Simulation summary

crystal, symmetry, case, experimental value, functional, remark, result
Cl7Cs3In2, "I4/mmm, tetragonal", -, -, r2SCAN+rVV10, -, real dielectric function ε_1(633 nm) 1.6; absorptive part ε_2 of the complex permittivity for 633 nm light 0.07
Fr2CoSiO4, Cmc21, -, -, r2SCAN+U, -, effective mass of electrons along the crystallographic b axis 0.33 m_e; conduction-band effective mass along c 0.40 m_e; electron effective mass m_e* along the a direction 0.47 m_e
Al2CaO6Si, "C2, monoclinic", -, -, r2SCAN, -, mean Bader charge on calcium atoms 1.62 e; mean Bader charge on aluminum atoms 2.58 e; mean Bader charge on silicon atoms 3.32 e; mean Bader charge on oxygen atoms -1.69 e
AsSeY, "Pnma, orthorhombic", -, -, r2SCAN, -, formation enthalpy -1.68 eV/atom
D023 MnPd3(001) surface, -, "top layer 2 Pd, then MnPd and, on the other side, top layer MnPd, then 2 Pd", -, r2SCAN, -, γ_avg 1.74 J m-2; average isotropic surface stress (positive = tensile) 1.8 N/m
K2Pb2SSe2, "C2/m, monoclinic", -, -, r2SCAN+rVV10, -, E_hull 113 meV/atom; cohesive energy E_c 3.24 eV/atom; ρ_calc 4.93 g cm⁻³; formation enthalpy with spin-orbit coupling -0.828 eV/atom
BiGaO6Se, "P-31c, trigonal", 300 K, -, r2SCAN, -, median MFP of heat-carrying phonons 17 nm; median v_g of heat-carrying phonons 2.4 km/s; median lifetime of heat-carrying phonons 8.4 ps
Pm-3m RuAl(110) on P21 Te2O5(001), -, -, -, r2SCAN+rVV10, -, closest atomic contact across the interface 1.82 angstrom; interface dipole -0.74 eV
Sc2Mg2CuAu2Zn, P-4m2, "(001) surface, ending in ScMg over CuAu and, on the other side, ending in AuZn over ScMg", -, r2SCAN, -, γ_avg 1.43 J m-2; average isotropic surface stress (positive = tensile) 1.3 N/m
B4Mn3, "Immm, orthorhombic", -, "ordered moment = 0.44 μB (orthorhombic, for Mn, 4.2 K, Mn II site)", B3LYP, -, Mn spin moment 2.88 μ_B
C17H11Br2NO2, "P-1, triclinic", -, -, r2SCAN+rVV10 shifted to the HSE06 gap, -, calculated blueshift of the absorption onset from the bandgap 0.10 eV; threshold energy for direct absorption of 10 per micrometer 2.70 eV; α_dir(589 nm) 4.4 per μm; maximum theoretical PV efficiency for a 0.5-micrometer-thick absorber (direct absorption only) 20.3 %
F-43m YPtSb(110) on Pmn21 Ag3PS4(100), -, -, -, r2SCAN+rVV10, -, separation work 1.24 J m-2; closest atomic contact across the interface 2.45 angstrom; interface dipole -1.53 eV
AuPd9Ta2, "P4/mmm, tetragonal", -, -, r2SCAN, -, Ta 5d contribution to N(E_F) in states per eV per Ta atom 0.31; Pd 4d contribution to N(E_F) in states per eV per Pd atom 0.10; Au 5d contribution to N(E_F) in states per eV per Au atom 0.18
Ga2PdYb, "Cmcm, orthorhombic", -, -, r2SCAN, -, Yb RMS displacement per axis at 0 K 0.037 angstrom; Pd RMS displacement per axis at 0 K 0.040 angstrom; Ga RMS displacement per axis at 0 K 0.045 angstrom
C18H22As2O4, "P-1, triclinic", -, -, rVV10, -, cell volume per atom 9.9 Å^3/atom
CoSi2(001)/Si(001) contact with a half-monolayer Co interface layer and Pt dopant on the interfacial Co site, -, at a coverage of 0.84 × 10¹⁴ atoms cm⁻², -, r2SCAN, an idealized interface; this method failed its lab check, ΔΦ_Bn (doped − undoped) -0.05 eV
Bi2S3, P31c, -, "Bi2S3 (Pnma): electron mass = 0.76 m_e (polycrystal, 3.4e+19 carriers per cm³, 295 K)", HSE06, -, electron effective mass 0.25 m_e
Ba5GaSi2, I4/mcm, -, -, r2SCAN, -, ρλ along the worst axis 106 ×10⁻¹⁶ Ω m²; transport spin polarization 0.0 %
hexagonal diamond Si, P63/mmc, holes, -, HSE06+SOC, -, maximum PF/τ at 900 K with a Seebeck coefficient of at least 100 μV/K in magnitude 28 ×10¹⁰ W/(m K² s)
L12 ThRh3(100)/tetragonal Sr2Nb5O9(001), -, -, -, r2SCAN+rVV10, -, separation work 2.71 J m-2; closest atomic contact across the interface 2.50 angstrom; junction contact potential 0.611 eV
InSc2(10-10) surface, "P6_3/mmc, hexagonal", "top layer ScIn, then 2 Sc", -, r2SCAN, -, m_loc of the uppermost Sc sites 0.03 μ_B
AgBaScSe3, "Pnma, orthorhombic", -, -, r2SCAN+rVV10, -, E_hull 0.0 meV/atom; cohesive energy E_c 4.65 eV/atom; ρ_calc 5.74 g cm⁻³
Cu2NpRb2Te4, "C2/m, monoclinic", -, -, r2SCAN+rVV10, -, average Bader volume of Rb 28.9 Å^3; average Bader volume of Cu 16.0 Å^3; average Bader volume of Np 21.9 Å^3; average Bader volume of Te 42.0 Å^3
LaPrI6, Amm2, -, -, r2SCAN+rVV10, -, effective hole mass parallel to a 0.32 m_e; hole effective mass along the c axis 1.7 m_e; m_h* along b 2.5 m_e
wurtzite cadmium(II) selenide, -, -, -, r2SCAN+rVV10, -, vibrational free energy at 50 K 21 meV/atom; vibrational free energy at 100 K 14 meV/atom; vibrational free energy at 200 K -14 meV/atom; vibrational free energy at 298 K -54 meV/atom; vibrational free energy at 600 K -218 meV/atom; vibrational free energy at 1000 K -497 meV/atom
Cd2Nb2O7, C2/m, -, -, HSE06+BSE, -, binding energy of the lowest Q = 0 exciton 0.917 eV; lowest bright exciton energy 3.984 eV; refractive index at 589 nm including excitonic effects 2.079
Ga3Hf4Pd, "Pmm2, orthorhombic", -, -, r2SCAN, -, Hf 5d contribution to N(E_F) in states per eV per Hf atom 0.87; Pd 4d contribution to N(E_F) in states per eV per Pd atom 0.25; Ga 4s contribution to N(E_F) in states per eV per Ga atom 0.011; Ga 4p contribution to N(E_F) in states per eV per Ga atom 0.20
Nb2O5, Fdd2, -, "Nb2O5 (orthorhombic, Pbam): band gap = 3.5 eV", HSE06, -, calculated smallest valence-to-conduction band gap at the same k-point 5.593 eV
orthorhombic strontium zirconium oxide, "Pnma, orthorhombic", -, -, r2SCAN, -, specific heat capacity at 300 K 0.458 J g⁻¹ K⁻¹
As5Ga6P, "C222, orthorhombic", -, -, r2SCAN, -, harmonic average of the effective mass of holes over crystal directions 0.139 m_e
Bi2FeGaO6, "P1, triclinic", -, -, r2SCAN+U, -, cell volume per atom 13.4 Å^3/atom
Be12Mn, "I4/mmm, tetragonal", -, -, r2SCAN+SOC, -, magnetic anisotropy constant K -0.074 MJ/m³; magnetocrystalline anisotropy energy -0.049 meV per magnetic atom; spin part of the magnetisation 0.23 T